First-principles data

compound & space group & system & method & remark & result & experimental value \\
\hline
orthorhombic SmPS & #62 & - & DFT (r2SCAN) & - & ΔE(VB1–VB2) 0.00 eV & - \\
monoclinic La$_{3}$Pd$_{4}$Ag$_{2}$ & #12 & - & DFT (r2SCAN) & - & resistivity–mean free path product along the worst axis 36.3 ×10⁻¹⁶ Ω m² & - \\
Al1 Ce1 Pd2 & Pnma & - & DFT (r2SCAN) & One compound that might be among its lowest competing phases, CePdAl (from the Materials Project, space group Pmmn, with 42 atoms in its primitive cell), went uncalculated, so the energy above the hull may be too low & hull distance 0.0 meV per atom & - \\
monoclinic Hf$_{2}$W$_{2}$C$_{3}$ & #12 & - & MACE-MPA-0 (machine-learned potential) & - & bulk modulus B$_{0}$ 224 GPa & - \\
ZrNi in contact with GaN(0001) & - & - & r²SCAN with HSE06 band edges & this method failed its lab check & Schottky barrier height for electrons 0.85 eV; Schottky barrier height for holes 2.30 eV & - \\
trigonal Mg$_{6}$Pt$_{2}$Ag & #164 & - & DFT (r2SCAN) & - & width of the energy range where the principal components of Re ε differ in sign 0.00 eV; mean imaginary part of the interband dielectric function from 800 to 2500 nm 30 & - \\
monoclinic SrAuSi$_{2}$ & #11 & - & DFT (r2SCAN) & - & Sr-site V$_{zz}$ 1.95 ×10²¹ V/m²; EFG asymmetry (Sr) 0.42; magnitude of the Sr quadrupole coupling constant 14.4 MHz; highest zero-field quadrupole resonance frequency of the Sr nuclei 2.37 MHz & - \\
tetragonal AgGa$_{5}$Se$_{4}$S$_{4}$ & #111 & T/K = 600 & DFT (r2SCAN) & - & κ$_{ph}$ ∥ a 1.8 W/mK; lattice contribution to the b-axis thermal conductivity 1.8 W/mK; LTC along the c-axis 0.59 W/mK & - \\
tetragonal PbCl$_{4}$ & #121 & under 3 GPa & HSE06+D3 & - & mean atomic volume 26.7 Å3/atom & PbCl4 (C2/c) at ambient pressure: volume = 30.40 Å³/atom (150 K, diffraction) \\
orthorhombic Ag$_{3}$IBr$_{2}$ & #44 & - & r²SCAN+rVV10 shifted to the HSE06 gap & - & long-wavelength index of refraction 2.05; ε$_{inf}$ 4.19; index of refraction n for 589 nm light 2.17; long-wavelength refractive-index anisotropy 0.022; Δn at 589 nm 0.024; direct optical absorption onset E$_{onset}$ at 1 μm⁻¹ 2.40 eV & Ag3IBr2 (rock-salt, Fm-3m): refractive index = 2.32 (at 546 nm) \\
tetragonal La$_{2}$Rh$_{3}$AgSn$_{4}$ & #115 & - & DFT (r2SCAN) & - & La 5d projected DOS at the Fermi level (states/eV per La atom) 0.86; La 4f projected DOS at the Fermi level (states/eV per La atom) 0.097; Rh 4d projected DOS at the Fermi level (states/eV per Rh atom) 0.69; Ag 4d projected DOS at the Fermi level (states/eV per Ag atom) 0.092; Sn 5s projected DOS at the Fermi level (states/eV per Sn atom) 0.042; Sn 5p projected DOS at the Fermi level (states/eV per Sn atom) 0.50 & - \\
Bi2 Cu1 Y1 & P4/nmm & - & r²SCAN+rVV10 & - & Y 4d projected DOS at the Fermi level (states/eV per Y atom) 0.28; Cu 3d projected DOS at the Fermi level (states/eV per Cu atom) 0.062; Bi 6s projected DOS at the Fermi level (states/eV per Bi atom) 0.025; Bi 6p projected DOS at the Fermi level (states/eV per Bi atom) 0.35 & - \\
Rh(001) on Hf-ended SrHfO3(010) (orthorhombic perovskite structure) & - & - & r²SCAN+rVV10 & this method failed a lab check: a work of adhesion's change between two substrates & work of separation 1.76 J/m2; adhesion work (no more than twice the surface energy of the metal) 1.76 J/m2; contact angle 115 degrees & - \\
hexagonal Hf$_{6}$CrSi$_{2}$ & #189 & - & DFT (r2SCAN) & - & volume scaling exponent of the magnetic moment 3.35; bulk modulus 122 GPa & - \\
orthorhombic SrFe$_{2}$B$_{6}$ & #71 & - & DFT (r2SCAN) & - & smallest boron–boron separation d$_{min}$ 1.76 Å; nearest-neighbour Fe–B distance 2.13 Å; nearest-neighbour Sr–B distance 2.85 Å & - \\
monoclinic NaEuO$_{2}$ & #15 & - & hybrid DFT (HSE06) & - & calculated lowest direct bandgap 3.12 eV & - \\
triclinic NaI·2H$_{2}$O & #2 & p-type transport & r²SCAN + SOC & - & thermopower at 600 K for a doping level of 1e+18 cm⁻³ 775 μV K⁻¹; thermopower at 600 K for a doping level of 1e+19 cm⁻³ 576 μV K⁻¹; thermopower at 600 K for a doping level of 1e+20 cm⁻³ 378 μV K⁻¹; thermopower at 600 K for a doping level of 1e+21 cm⁻³ 175 μV K⁻¹ & - \\
a-O$_{0.6}$Al$_{0.4}$ & - & Ce substituting for Al, averaged over sites & hybrid DFT (HSE06) & this method missed its lab check; a learned potential made the glass; only 2 of 6 sites gave a value & vertical charge transition level above the VBM, charge -1 to 0 3.95 eV; vertical CTL (-1 → 0) depth from the CBM 1.48 eV & - \\
CuPdO2 & Pmna & - & DFT (r2SCAN) & - & square root of the a-axis mean-square displacement of Cu at 298 K 0.066 Å; RMS atomic displacement (Cu, b axis, 298 K) 0.085 Å; Cu c-axis RMS displacement at 298 K 0.085 Å; square root of the a-axis mean-square displacement of Pd at 298 K 0.060 Å; RMS atomic displacement (Pd, b axis, 298 K) 0.074 Å; Pd c-axis RMS displacement at 298 K 0.073 Å & - \\
orthorhombic Ca$_{4}$PtGe$_{3}$ & #25 & - & DFT (r2SCAN) & - & resistivity–mean free path product along the worst axis 70.8 ×10⁻¹⁶ Ω m² & - \\
hexagonal Mg$_{2}$Ag$_{5}$Zn$_{2}$ & #187 & - & DFT (r2SCAN) & - & Ag 4d electron count per atom (filled states) 9.9; silver 4d band centre (filled states only, Fermi level at zero) -5.21 eV; Zn 3d electron count per atom (filled states) 10; zinc 3d band centre (filled states only, Fermi level at zero) -7.57 eV & - \\
monoclinic Y(CN$_{2}$)F & #11 & H interstitial, defect formation energy minimized over growth conditions & r²SCAN with HSE06 band edges & - & defect formation energy at mid-gap 1.74 eV & - \\
trigonal La$_{2}$LuSe$_{3}$ & #164 & - & DFT (r2SCAN) & - & bulk modulus B$_{0}$ 77 GPa & - \\
rhombohedral Na$_{3}$U$_{3}$TaN$_{8}$ & #166 & - & DFT (r2SCAN) & - & m$_{n}$* parallel to the (001) plane 14 m₀ & - \\
monoclinic LaTa$_{3}$O$_{9}$ & #12 & N substituting for O, 8j site at (0.01, 0.24, 0.77) & r²SCAN with HSE06 band edges & further charges may be stable & zero-phonon transition energy for electron capture by the q = 0 defect 2.18 eV; lattice reorganization energy λ (e⁻ capture, initial q = 0) 1.15 eV; ⟨ħω⟩ (e⁻ capture, initial q = 0) 60 meV; Huang–Rhys factor (lower bound) for electron capture in the 0 charge state 19.1; classical NMP barrier (e⁻ capture, initial charge state 0) 0.23 eV; emission maximum assuming radiative electron capture by a center of charge 0 1.03 eV & - \\
hexagonal Hf$_{4}$SnC$_{2}$Se & #187 & - & DFT-PBEsol & doubtful & c-axis electron-phonon resistivity at 300 K 54.20 uOhm cm & - \\
cubic SiP$_{2}$ & - & - & DFT (r2SCAN) & - & mean atomic volume 15.6 Å3/atom & volume = 15.28 Å³/atom (diffraction) \\
trigonal Ca$_{3}$LaAl$_{8}$ & #156 & - & DFT (r2SCAN) & - & CIE 1976 lightness 82; a* value 1; CIE 1976 b* coordinate 0.00; chroma C* 1 & - \\
monoclinic Zr$_{4}$Zn$_{2}$O(001) & #12 & - & DFT (r2SCAN) & - & surface energy per unit area 1.81 J/m2 & - \\
monoclinic MgPd$_{3}$B & #9 & - & DFT (r2SCAN) & - & Mg-site V$_{zz}$ -0.97 ×10²¹ V/m²; EFG asymmetry (Mg) 0.05; magnitude of the Mg quadrupole coupling constant 4.66 MHz; highest zero-field quadrupole resonance frequency of the Mg nuclei 1.40 MHz; B-site V$_{zz}$ 0.61 ×10²¹ V/m²; EFG asymmetry (B) 0.38 & - \\
tetragonal LaAuO & #129 & - & DFT (r2SCAN) & - & CBM effective mass 0.28 m₀ & - \\
tetragonal Ta$_{2}$Co & #140 & -1% equibiaxial strain in (110) & DFT-PBEsol & - & lowest optical phonon frequency at Γ (imaginary shown as negative) 98.26 cm⁻¹ & - \\